First-principles data

formula  symmetry  functional  result  measured
YH2Br  No. 164  r2SCAN+rVV10  m_e* (DOS) 2.2 m_0; effective conduction band density of states (300 K) 8e+19 per cm³; energy separation to the next conduction band 0.47 eV; m_h* 0.29 m_0; m_h* (DOS) 0.70 m_0; valence-band effective DOS at 300 K 1.5e+19 per cm³  -
Rb3Na2UF9  P-3m1  r2SCAN+U  m_e* (DOS) 28 m_0; effective conduction band density of states (300 K) 3.7e+21 per cm³; energy separation to the next conduction band of the same spin 0.00 eV; energy distance to the bottom of the conduction band of opposite spin 0.60 eV; m_h* (DOS) 22 m_0; valence-band effective DOS at 300 K 2.6e+21 per cm³  -
BaAgCsCl4  No. 11  r2SCAN+rVV10  m_e* (DOS) 0.48 m_0; effective conduction band density of states (300 K) 8.4e+18 per cm³; energy separation to the next conduction band 1.15 eV; m_h* 2.2 m_0; m_h* (DOS) 5.3 m_0; valence-band effective DOS at 300 K 3.1e+20 per cm³  -
Pd2MnNa2O6  No. 12  r2SCAN+U  m_e* (DOS) 2.5 m_0; effective conduction band density of states (300 K) 1e+20 per cm³; energy separation to the next conduction band of the same spin 0.06 eV; m_h* 7.7 m_0; m_h* (DOS) 10 m_0; valence-band effective DOS at 300 K 8.5e+20 per cm³  -
Mn2HgPbCl8  No. 10  r2SCAN+U+rVV10  m_e* (DOS) 1.1 m_0; effective conduction band density of states (300 K) 2.8e+19 per cm³; energy separation to the next conduction band of the same spin 0.16 eV; m_h* 2.3 m_0; m_h* (DOS) 3.3 m_0; valence-band effective DOS at 300 K 1.5e+20 per cm³  -
FeTaO4  Pbcn  r2SCAN+U  m_e* (DOS) 5.8 m_0; effective conduction band density of states (300 K) 3.5e+20 per cm³; energy separation to the next conduction band of the same spin 0.02 eV; m_h* 1.7 m_0; m_h* (DOS) 2.3 m_0; valence-band effective DOS at 300 K 8.8e+19 per cm³  -
Pu2Zr2O7  Fd-3m  r2SCAN  m_e* (DOS) 6.2 m_0; effective conduction band density of states (300 K) 3.8e+20 per cm³; energy separation to the next conduction band of the same spin 0.09 eV; energy distance to the bottom of the conduction band of opposite spin 0.27 eV; m_h* 9.4 m_0; m_h* (DOS) 7.2 m_0  -
AgCaSb  No. 216  r2SCAN+rVV10  m_e* (DOS) 1.5 m_0; effective conduction band density of states (300 K) 4.5e+19 per cm³; energy separation to the next conduction band 1.56 eV; m_h* 0.19 m_0; m_h* (DOS) 0.45 m_0; valence-band effective DOS at 300 K 7.7e+18 per cm³  AgCaSb (Pnma): hole mass 0.5 m_e (polycrystal, 323 K, Seebeck and Hall data)
Pm2Be2GeO7  P-421m  r2SCAN  m_e* (DOS) 0.53 m_0; effective conduction band density of states (300 K) 9.6e+18 per cm³; energy separation to the next conduction band 0.60 eV; m_h* 16 m_0; m_h* (DOS) 18 m_0; valence-band effective DOS at 300 K 1.9e+21 per cm³  -
Pt2CuAg2O6  No. 12  r2SCAN  m_e* (DOS) 2.3 m_0; effective conduction band density of states (300 K) 8.9e+19 per cm³; energy separation to the next conduction band of the same spin 0.21 eV; m_h* 4.8 m_0; m_h* (DOS) 6.6 m_0; valence-band effective DOS at 300 K 4.2e+20 per cm³  -
CoCu2B2O6  No. 14  r2SCAN+U  m_e* (DOS) 11 m_0; effective conduction band density of states (300 K) 9.1e+20 per cm³; energy separation to the next conduction band of the same spin 0.00 eV; m_h* 4.5 m_0; m_h* (DOS) 5.1 m_0; valence-band effective DOS at 300 K 2.9e+20 per cm³  -
Mn2ZnBaF8  No. 10  r2SCAN+U  m_e* (DOS) 0.53 m_0; effective conduction band density of states (300 K) 9.6e+18 per cm³; energy separation to the next conduction band of the same spin 1.82 eV; m_h* 4.7 m_0; m_h* (DOS) 12 m_0; valence-band effective DOS at 300 K 1e+21 per cm³  -
K5TlCO3Se3  No. 2  r2SCAN  m_e* (DOS) 0.71 m_0; effective conduction band density of states (300 K) 1.5e+19 per cm³; energy separation to the next conduction band 0.36 eV; m_h* 4.0 m_0; m_h* (DOS) 4.9 m_0; valence-band effective DOS at 300 K 2.7e+20 per cm³  -
CuFrO2  No. 63  r2SCAN  m_e* (DOS) 7.8 m_0; effective conduction band density of states (300 K) 5.5e+20 per cm³; energy separation to the next conduction band 0.00 eV; m_h* 2.8 m_0; m_h* (DOS) 5.7 m_0; valence-band effective DOS at 300 K 3.4e+20 per cm³  -
Er2SmK3O6  No. 12  r2SCAN  m_e* (DOS) 1.4 m_0; effective conduction band density of states (300 K) 4.3e+19 per cm³; energy separation to the next conduction band 0.74 eV  -
K7Fe5S10  C2/c  r2SCAN+rVV10  m_e* (DOS) 13 m_0; effective conduction band density of states (300 K) 1.2e+21 per cm³; energy separation to the next conduction band of the same spin 0.04 eV; m_h* (DOS) 16 m_0; valence-band effective DOS at 300 K 1.6e+21 per cm³; separation of the two highest valence bands in the VBM spin channel 0.08 eV  -
BaNiS2O8  No. 12  r2SCAN+U  m_e* (DOS) 20 m_0; effective conduction band density of states (300 K) 2.2e+21 per cm³; energy separation to the next conduction band of the same spin 0.04 eV; m_h* 5.1 m_0; m_h* (DOS) 6.1 m_0; valence-band effective DOS at 300 K 3.8e+20 per cm³  -
FeYBaO4  No. 62  r2SCAN+U  m_e* (DOS) 6.0 m_0; effective conduction band density of states (300 K) 3.6e+20 per cm³; energy separation to the next conduction band of the same spin 0.00 eV; energy distance to the bottom of the conduction band of opposite spin 0.06 eV; m_h* 2.1 m_0; m_h* (DOS) 3.5 m_0  -
natrolite (Na2Al2Si3O10·2H2O)  -  r2SCAN  m_e* (DOS) 0.52 m_0; effective conduction band density of states (300 K) 9.4e+18 per cm³; energy separation to the next conduction band 1.72 eV; m_h* 3.8 m_0; m_h* (DOS) 11 m_0; valence-band effective DOS at 300 K 8.6e+20 per cm³  -
FrOsCl6  C2/c  r2SCAN+rVV10  m_e* (DOS) 6.9 m_0; effective conduction band density of states (300 K) 4.5e+20 per cm³; energy separation to the next conduction band of the same spin 0.00 eV; m_h* 6.0 m_0; m_h* (DOS) 5.2 m_0; valence-band effective DOS at 300 K 2.9e+20 per cm³  -
InCu2KCl8  No. 2  r2SCAN+rVV10  m_e* (DOS) 12 m_0; effective conduction band density of states (300 K) 1.1e+21 per cm³; energy separation to the next conduction band of the same spin 0.00 eV; m_h* 5.9 m_0; m_h* (DOS) 9.8 m_0; valence-band effective DOS at 300 K 7.7e+20 per cm³  -
Na5CuO2(CO3)  Pmm2  r2SCAN  m_e* (DOS) 0.76 m_0; effective conduction band density of states (300 K) 1.7e+19 per cm³; energy separation to the next conduction band 1.62 eV; m_h* 18 m_0; m_h* (DOS) 18 m_0; valence-band effective DOS at 300 K 1.9e+21 per cm³  -
TbErAg2S4  Cmm2  r2SCAN  m_e* (DOS) 0.57 m_0; effective conduction band density of states (300 K) 1.1e+19 per cm³; energy separation to the next conduction band 0.17 eV; m_h* 0.71 m_0; m_h* (DOS) 0.69 m_0; valence-band effective DOS at 300 K 1.4e+19 per cm³  -
β-cuprous aluminum chloride  -  r2SCAN+rVV10  m_e* (DOS) 0.41 m_0; effective conduction band density of states (300 K) 6.6e+18 per cm³; energy separation to the next conduction band 0.92 eV; m_h* 22 m_0; m_h* (DOS) 14 m_0; valence-band effective DOS at 300 K 1.3e+21 per cm³  -
FrCmTe4  No. 125  r2SCAN+rVV10  m_e* (DOS) 1.6 m_0; effective conduction band density of states (300 K) 4.9e+19 per cm³; energy separation to the next conduction band of the same spin 0.00 eV; m_h* 0.55 m_0; m_h* (DOS) 1.3 m_0; valence-band effective DOS at 300 K 3.7e+19 per cm³  -
Fe2Ge3O8  No. 12  r2SCAN+U  m_e* (DOS) 0.35 m_0; effective conduction band density of states (300 K) 5.2e+18 per cm³; energy separation to the next conduction band of the same spin 1.37 eV; m_h* 14 m_0; m_h* (DOS) 20 m_0; valence-band effective DOS at 300 K 2.2e+21 per cm³  -
CsBiF4  Cmcm  r2SCAN  m_e* (DOS) 3.5 m_0; effective conduction band density of states (300 K) 1.7e+20 per cm³; energy separation to the next conduction band 0.00 eV; m_h* 0.84 m_0; m_h* (DOS) 1.9 m_0; valence-band effective DOS at 300 K 6.8e+19 per cm³  -
Rb2PbUTe4  P2/m  r2SCAN+rVV10  m_e* (DOS) 5.5 m_0; effective conduction band density of states (300 K) 3.2e+20 per cm³; energy separation to the next conduction band of the same spin 0.22 eV; m_h* 1.3 m_0; m_h* (DOS) 3.0 m_0; valence-band effective DOS at 300 K 1.3e+20 per cm³  -
C23H28N2O5  No. 5  r2SCAN+rVV10  m_e* (DOS) 2.3 m_0; effective conduction band density of states (300 K) 8.6e+19 per cm³; energy separation to the next conduction band 0.22 eV; m_h* 7.3 m_0; m_h* (DOS) 8.4 m_0; valence-band effective DOS at 300 K 6.1e+20 per cm³  -
CsKGeBr4  I4mm  r2SCAN+rVV10  m_e* (DOS) 0.93 m_0; effective conduction band density of states (300 K) 2.2e+19 per cm³; energy separation to the next conduction band 0.00 eV; m_h* 0.17 m_0; m_h* (DOS) 0.64 m_0; valence-band effective DOS at 300 K 1.3e+19 per cm³  -
V3Rb4F10  No. 139  r2SCAN+U  m_e* (DOS) 0.65 m_0; effective conduction band density of states (300 K) 1.3e+19 per cm³; energy separation to the next conduction band of the same spin 0.68 eV; separation of the two highest valence bands in the VBM spin channel 0.00 eV  -
K7SrY2B15O30  R32  r2SCAN  m_e* (DOS) 0.63 m_0; effective conduction band density of states (300 K) 1.2e+19 per cm³; energy separation to the next conduction band 0.97 eV; m_h* 4.6 m_0; m_h* (DOS) 13 m_0; valence-band effective DOS at 300 K 1.2e+21 per cm³  -